DFT results

antifluorite diberyllium boride by rVV10 → G (polycrystalline average) 115 GPa, tensile modulus (isotropic) 273 GPa, Poisson coefficient ν in the isotropic approximation 0.191, c11 263 GPa, c12 89.3 GPa, c13 89.3 GPa [measured: shear modulus = 123 GPa (ceramic, ultrasonic velocity)]
CsCl-type CsBr in Pm-3m by revPBE → G (polycrystalline average) 3.95 GPa, tensile modulus (isotropic) 10.3 GPa, Poisson coefficient ν in the isotropic approximation 0.303, c11 22.3 GPa, c12 1.9 GPa, c13 1.9 GPa [measured: shear modulus = 8.9 GPa (CsCl type, single crystal, 286 K, Hill average of single-crystal constants, ultrasonic pulse), Young's modulus = 23 GPa (cubic, 293 K, polycrystal average from single-crystal data), Poisson's ratio = 0.266 (CsCl structure, polycrystal, 298 K, Voigt-Reuss-Hill average of single-crystal constants, from single-crystal elastic constants), C11 = 30 GPa (single crystal, 298 K, adiabatic), C12 = 8.4 GPa (CsCl type, single crystal, 298 K)]
B20 cobalt monosilicide in #198 by BEEF-vdW → G (polycrystalline average) 116 GPa, tensile modulus (isotropic) 296 GPa, Poisson coefficient ν in the isotropic approximation 0.272, c11 366 GPa, c12 141 GPa, c13 141 GPa [measured: C11 = 354.3 GPa (single crystal, 6.5 K, sound velocities), C12 = 131.3 GPa (single crystal, 300 K)]
hexagonal lanthanum sesquioxide by BLYP → G (polycrystalline average) 30.9 GPa, tensile modulus (isotropic) 84.6 GPa, Poisson coefficient ν in the isotropic approximation 0.368, c11 184 GPa, c12 109 GPa, c13 71.0 GPa
plumbous fluoride in #225 by revTPSS → G (polycrystalline average) 24.0 GPa, tensile modulus (isotropic) 64.8 GPa, Poisson coefficient ν in the isotropic approximation 0.350, c11 108 GPa, c12 54.3 GPa, c13 54.3 GPa [measured: shear modulus = 22.7 GPa (β), Young's modulus = 60.6 GPa (β), Poisson's ratio = 0.33 (β), C11 = 88.8 GPa (fluorite, single crystal), C12 = 46.63 GPa (cubic, single crystal, 298 K)]
gallium(III) antimonide by r²SCAN+D3 → G (polycrystalline average) 35.4 GPa, tensile modulus (isotropic) 87.7 GPa, Poisson coefficient ν in the isotropic approximation 0.238, c11 89.0 GPa, c12 39.2 GPa, c13 39.2 GPa [measured: shear modulus = 34.2 GPa (isotropic average of measured elastic constants), Young's modulus = 88 GPa (zincblende, isotropic polycrystal average), Poisson's ratio = 0.3 (sphalerite), C11 = 88.34 GPa (cubic), C12 = 41.2 GPa (302 K, ultrasonic pulse-echo)]
calcium iridate in #63 by revPBE → G (polycrystalline average) 68.1 GPa, tensile modulus (isotropic) 177 GPa, Poisson coefficient ν in the isotropic approximation 0.300, c11 354 GPa, c12 77.9 GPa, c13 56.1 GPa
burnt lime by HSE06+D3 → G (polycrystalline average) 87.7 GPa, tensile modulus (isotropic) 213 GPa, Poisson coefficient ν in the isotropic approximation 0.215, c11 256 GPa, c12 59.2 GPa, c13 59.2 GPa [measured: shear modulus = 80.59 GPa (300 K), Young's modulus = 200 GPa (ceramic), Poisson's ratio = 0.21 (polycrystal, 298 K), C11 = 224 GPa (cubic), C12 = 60 GPa]
CsCl-type YMg by r²SCAN+D4 → G (polycrystalline average) 25.8 GPa, tensile modulus (isotropic) 64.9 GPa, Poisson coefficient ν in the isotropic approximation 0.258, c11 59.8 GPa, c12 37.2 GPa, c13 37.2 GPa [measured: shear modulus = 26.8 GPa (Voigt average from measured stiffnesses), C11 = 53.3 GPa, C12 = 36.4 GPa]
hcp Zn in P63/mmc by BLYP (remark: it relaxed far from the starting structure) → G (polycrystalline average) 20.6 GPa, tensile modulus (isotropic) 51.7 GPa, Poisson coefficient ν in the isotropic approximation 0.252, c11 135 GPa, c12 39.3 GPa [measured: shear modulus = 42 GPa (hcp), Young's modulus = 105 GPa (298 K), Poisson's ratio = 0.257 (single crystal, 295 K), C11 = 165 GPa (hexagonal, single crystal, 298 K), C12 = 34.2 GPa (hcp)]
rock salt yttrium monoantimonide in #225 by SCAN → G (polycrystalline average) 39.2 GPa, tensile modulus (isotropic) 97.0 GPa, Poisson coefficient ν in the isotropic approximation 0.236, c11 148 GPa, c12 17.6 GPa, c13 17.6 GPa
K2Zn(CN)4 in Fd-3m by r²SCAN+rVV10 → G (polycrystalline average) 3.79 GPa, tensile modulus (isotropic) 10.7 GPa, Poisson coefficient ν in the isotropic approximation 0.414, c11 27.8 GPa, c12 17.1 GPa, c13 17.1 GPa
rock salt strontium monotelluride in #225 by PBE+D3 → G (polycrystalline average) 22.2 GPa, tensile modulus (isotropic) 55.2 GPa, Poisson coefficient ν in the isotropic approximation 0.244, c11 89.4 GPa, c12 9.2 GPa, c13 9.2 GPa
terbium tetraboride in #127 by HSE06+D3 → G (polycrystalline average) 167 GPa, tensile modulus (isotropic) 391 GPa, Poisson coefficient ν in the isotropic approximation 0.170, c11 499 GPa, c12 79.4 GPa, c13 33.1 GPa